crystal & space group & system & theory & result & experimental value \\
\hline
Rb2SeO4 & Pnma & - & DFT-r2SCAN & isochoric specific heat at 298 K 0.444 J/(g K) & - \\
La2FeAlC & #123 & - & DFT-PBEsol & density of states within about 0.4 eV of the Fermi level 0.710 states/eV per atom; spin polarisation near the Fermi level -1.24 %; shear modulus (Hill average) 41.10 GPa; Young's modulus (Hill average) 106.8 GPa; elastic constant C11 169.3 GPa; elastic constant C12 28.79 GPa & - \\
Th3NbN6 & #36 & - & DFT-r2SCAN & states at Fermi level with spin-orbit coupling 0.54 per eV per atom & - \\
Na2S·5H2O & #63 & - & r²SCAN+rVV10 & volume 9.4 Å³ per atom & volume = 9.79 Å³/atom (diffraction) \\
CeIn3 & #221 & - & DFT-r2SCAN & energy above hull 0.0 meV/atom; cohesive energy 3.33 eV/atom; density 7.77 g/cm³ & - \\
Co2(TeO3)Cl2 & #11 & - & r²SCAN+U+rVV10 & energy above hull 0.0 meV/atom; density 4.59 g/cm³; formation energy with spin-orbit coupling -1.174 eV/atom & - \\
MnCoNbSi2 & #119 & lattice parameters set to MnCoZrSi2 values & HSE12s & net moment 1.02 μB per atom & - \\
Fe9Co7 & Pm-3m & - & r²SCAN, from the optical spectrum & plasma energy of the free electrons 6.57 eV & - \\
LN-type ZnTiO3 & - & - & rev-vdW-DF2 & calculated smallest direct gap 2.920 eV & ZnTiO3 (R-3): band gap = 3.1 eV \\
Al6As5Sb & #21 & - & DFT (LDA) & hole mass (harmonic mean over directions) 0.254 m_e & - \\
FeSn3(PO4)6 & R3 & - & r²SCAN+U & nearest neighbours (P–O) 1.51 Å; nearest neighbours (Fe–O) 1.97 Å; nearest neighbours (Sn–O) 2.02 Å & - \\
RhO(OH) & #31 & at a temperature of 300 K & DFT-r2SCAN & cubic forces at classical thermal displacements percent of harmonic 14; four phonon percent of heat carrying phonons scattering 7; tunnelling percent of conductivity 0.00 & - \\